First-principles data

cubic perovskite CoRbF₃ by HSEsol -> Co spin moment 2.64 μ_B; vs experimental value: CoRbF3 (phase not stated): ordered moment = 3 μB (for Co, 4.2 K)
Co₂NiTi (No. 123), at a pressure of 2.5 GPa by MACE-MPA-0 (machine-learned potential) -> atomic volume 11.6 Å³/atom
LaCu6P2 (P4/mmm) by DFT (r2SCAN) -> reflectance (λ = 450 nm) 46 %, reflectance (λ = 550 nm) 50 %, reflectance (λ = 633 nm) 52 %, reflectance (λ = 650 nm) 53 %
WTaMnO₆ (No. 102), 600 K by r2SCAN+U -> intragranular κ_lat along the a axis (grain size 100 nm) 3.0 W/(m·K), lattice thermal conductivity κL of an individual 100 nm crystallite along the b axis 3.0 W/(m·K), κL along c in a single 100 nm grain 2.4 W/(m·K)
SnV₃ (No. 63) by DFT (r2SCAN) -> atomic volume 15.7 Å³/atom; vs experimental value: SnV3 (Pm-3n): volume = 15.39 Å³/atom (diffraction)
In₂NiGeO₆ (No. 14) by r2SCAN+U -> atomic volume 10.5 Å³/atom
ZnRh₄Hf₂Mg (No. 166), (0001) facet, terminated by half a plane of Mg, with Rh beneath by DFT (r2SCAN) -> isotropic surface stress f (tensile positive) 1.6 N/m
Mo₂W₈V₂O₃₅ (No. 1) by r2SCAN+rVV10 -> calculated electronic band gap 2.14 eV
W₄₁Si₁₇N₄₂ glass (at.%) by DFT (r2SCAN) (remark: a learned potential made the glass) -> density ρ 11.2 g cm⁻³
C₁₂H₁₂F₆N₂O₄Si (No. 14) by r2SCAN+rVV10 -> hole eff. mass (9° from bc-plane normal) 20 m_e, hole effective mass along [010] 33 m_e
Zn₄Cu₁₅Si (No. 123) by DFT (r2SCAN) -> worst-axis ρ0λ 9.58 ×10⁻¹⁶ Ω m²
Hf5ZrS2 (C2) by optB88-vdW -> D(E) averaged from about 0.2 eV below to about 0.2 eV above EF 0.664 states/eV per atom